RuSe$_2$ (ruthenium diselenide) (Pnnm)
functional: DFT-PBEsol
lowest q = 0 optical phonon frequency ν$_{opt}$ (minus sign if imaginary): 125.8 cm-1
mean linear thermal expansivity at 300 K: 7.002 ppm/K
Grüneisen γ(300 K): 1.483
heat capacity at 300 K under constant pressure: 69.24 J/(mol K)
entropy S at T = 298.15 K: 81.93 J/(mol K)
measured: RuSe2 (Pa-3): linear thermal expansion coefficient = 8.87 10⁻⁶/K (powder, 298 K, X-ray diffraction), heat capacity = 69.9 J/(mol K) (298.15 K, adiabatic calorimetry); RuSe2 (pyrite type, Pa-3): standard entropy = 81.6 J/(mol K) (298 K)

wurtzite zinc monosulfide (ZnS) (P6$_3$mc), started as wurtzite
functional: PET-OMAD-S (machine-learned potential)
lowest q = 0 optical phonon frequency ν$_{opt}$ (minus sign if imaginary): 71.43 cm-1
mean linear thermal expansivity at 300 K: 8.506 ppm/K
α$_{⊥c}$(300 K): 8.646 ppm/K
linear thermal expansivity along c at 300 K: 8.227 ppm/K
Grüneisen γ(300 K): 0.984
heat capacity at 300 K under constant pressure: 45.34 J/(mol K)
measured: linear thermal expansion coefficient = 6.2 10⁻⁶/K (wurtzite 2H, 298 K, average coefficient); ZnS (cubic, F-43m): heat capacity = 44.8 J/(mol K) (polycrystal, CVD, hot isostatically pressed, multispectral grade); ZnS (phase not stated): Grüneisen parameter = 0.76 (298 K)

Ge$_5$Sn (I-4m2)
functional: DFT-PBEsol
lowest q = 0 optical phonon frequency ν$_{opt}$ (minus sign if imaginary): 56.63 cm-1
mean linear thermal expansivity at 300 K: 5.512 ppm/K
Grüneisen γ(300 K): 0.643
heat capacity at 300 K under constant pressure: 140.82 J/(mol K)
entropy S at T = 298.15 K: 210.96 J/(mol K)

cubic Ti$_3$Sb
functional: PET-OMAD-S (machine-learned potential)
lowest q = 0 optical phonon frequency ν$_{opt}$ (minus sign if imaginary): 93.30 cm-1
mean linear thermal expansivity at 300 K: 11.63 ppm/K
Grüneisen γ(300 K): 1.689
heat capacity at 300 K under constant pressure: 95.84 J/(mol K)
entropy S at T = 298.15 K: 129.40 J/(mol K)

CaRu$_2$As$_2$ (I4/mmm)
functional: DFT-PBEsol
lowest q = 0 optical phonon frequency ν$_{opt}$ (minus sign if imaginary): 142.4 cm-1
mean linear thermal expansivity at 300 K: 10.88 ppm/K
Grüneisen γ(300 K): 1.649
heat capacity at 300 K under constant pressure: 118.95 J/(mol K)
entropy S at T = 298.15 K: 156.05 J/(mol K)

Ni2B (I4/mcm)
functional: DFT-PBEsol
lowest q = 0 optical phonon frequency ν$_{opt}$ (minus sign if imaginary): 158.0 cm-1
mean linear thermal expansivity at 300 K: 9.601 ppm/K
Grüneisen γ(300 K): 1.955
heat capacity at 300 K under constant pressure: 63.72 J/(mol K)
entropy S at T = 298.15 K: 62.28 J/(mol K)
measured: heat capacity = 63.6 J/(mol K) (298 K), standard entropy = 66.3 J/(mol K) (tetragonal, 298 K)

ZnGeN2 (R-3m)
functional: DFT-PBEsol
lowest q = 0 optical phonon frequency ν$_{opt}$ (minus sign if imaginary): 92.68 cm-1
mean linear thermal expansivity at 300 K: 12.34 ppm/K
α$_{⊥c}$(300 K): 11.38 ppm/K
linear thermal expansivity along c at 300 K: 14.25 ppm/K
Grüneisen γ(300 K): 2.311
heat capacity at 300 K under constant pressure: 81.12 J/(mol K)

α-ditantalum carbide (Ta2C) (P-3m1)
functional: DFT-PBEsol
lowest q = 0 optical phonon frequency ν$_{opt}$ (minus sign if imaginary): 128.8 cm-1
mean linear thermal expansivity at 300 K: 4.194 ppm/K
α$_{⊥c}$(300 K): 4.353 ppm/K
linear thermal expansivity along c at 300 K: 3.876 ppm/K
Grüneisen γ(300 K): 1.417
heat capacity at 300 K under constant pressure: 59.91 J/(mol K)
measured: linear thermal expansion coefficient = 7.8 10⁻⁶/K, heat capacity = 60.95 J/(mol K) (298.15 K)

alpha-dilithium oxide (Li2O)
functional: PET-OMAD-S (machine-learned potential)
lowest q = 0 optical phonon frequency ν$_{opt}$ (minus sign if imaginary): 441.9 cm-1
mean linear thermal expansivity at 300 K: 21.17 ppm/K
Grüneisen γ(300 K): 1.389
heat capacity at 300 K under constant pressure: 53.85 J/(mol K)
entropy S at T = 298.15 K: 37.02 J/(mol K)
measured: linear thermal expansion coefficient = 33.6 10⁻⁶/K (300 to 1280 K, mean linear coefficient), heat capacity = 54.1 J/(mol K) (298 K), standard entropy = 37.7 J/(mol K) (cubic, 298 K)

VZn$_3$ (Pm-3m), at 2 GPa
functional: PET-OMAD-S (machine-learned potential)
lowest q = 0 optical phonon frequency ν$_{opt}$ (minus sign if imaginary): 161.6 cm-1
mean linear thermal expansivity at 300 K: 10.49 ppm/K
Grüneisen γ(300 K): 1.453
heat capacity at 300 K under constant pressure: 94.40 J/(mol K)
entropy S at T = 298.15 K: 121.24 J/(mol K)

WAs2 (C2/m)
functional: DFT-PBEsol
lowest q = 0 optical phonon frequency ν$_{opt}$ (minus sign if imaginary): 117.6 cm-1
mean linear thermal expansivity at 300 K: 7.644 ppm/K
Grüneisen γ(300 K): 1.597
heat capacity at 300 K under constant pressure: 71.64 J/(mol K)
entropy S at T = 298.15 K: 94.53 J/(mol K)

CaMg$_2$Bi$_2$ (P-3m1)
functional: DFT-PBEsol
lowest q = 0 optical phonon frequency ν$_{opt}$ (minus sign if imaginary): 57.77 cm-1
mean linear thermal expansivity at 300 K: 15.60 ppm/K
α$_{⊥c}$(300 K): 13.59 ppm/K
linear thermal expansivity along c at 300 K: 19.62 ppm/K
Grüneisen γ(300 K): 1.321
heat capacity at 300 K under constant pressure: 121.65 J/(mol K)

zinc metasilicate ilmenite (ZnSiO3)
functional: PET-OMAD-S (machine-learned potential)
lowest q = 0 optical phonon frequency ν$_{opt}$ (minus sign if imaginary): 141.2 cm-1
mean linear thermal expansivity at 300 K: 8.189 ppm/K
α$_{⊥c}$(300 K): 5.449 ppm/K
linear thermal expansivity along c at 300 K: 13.67 ppm/K
Grüneisen γ(300 K): 1.548
heat capacity at 300 K under constant pressure: 85.50 J/(mol K)
measured: ZnSiO3 (phase not stated): heat capacity = 84.762 J/(mol K) (298 K)

In2AlSb3 (Imm2)
functional: DFT-PBEsol
lowest q = 0 optical phonon frequency ν$_{opt}$ (minus sign if imaginary): 41.76 cm-1
mean linear thermal expansivity at 300 K: 4.635 ppm/K
Grüneisen γ(300 K): 0.534
heat capacity at 300 K under constant pressure: 142.74 J/(mol K)
entropy S at T = 298.15 K: 244.44 J/(mol K)

In2NP (R3m)
functional: DFT-PBEsol
lowest q = 0 optical phonon frequency ν$_{opt}$ (minus sign if imaginary): 60.04 cm-1
mean linear thermal expansivity at 300 K: 5.308 ppm/K
α$_{⊥c}$(300 K): 5.962 ppm/K
linear thermal expansivity along c at 300 K: 4.002 ppm/K
Grüneisen γ(300 K): 0.765
heat capacity at 300 K under constant pressure: 87.16 J/(mol K)

kotulskite (PdTe) (P63/mmc)
functional: DFT-PBEsol
lowest q = 0 optical phonon frequency ν$_{opt}$ (minus sign if imaginary): 75.75 cm-1
mean linear thermal expansivity at 300 K: 12.44 ppm/K
α$_{⊥c}$(300 K): 12.35 ppm/K
linear thermal expansivity along c at 300 K: 12.60 ppm/K
Grüneisen γ(300 K): 2.236
heat capacity at 300 K under constant pressure: 50.64 J/(mol K)
measured: heat capacity = 12.261 cal/(mol K) (298 K)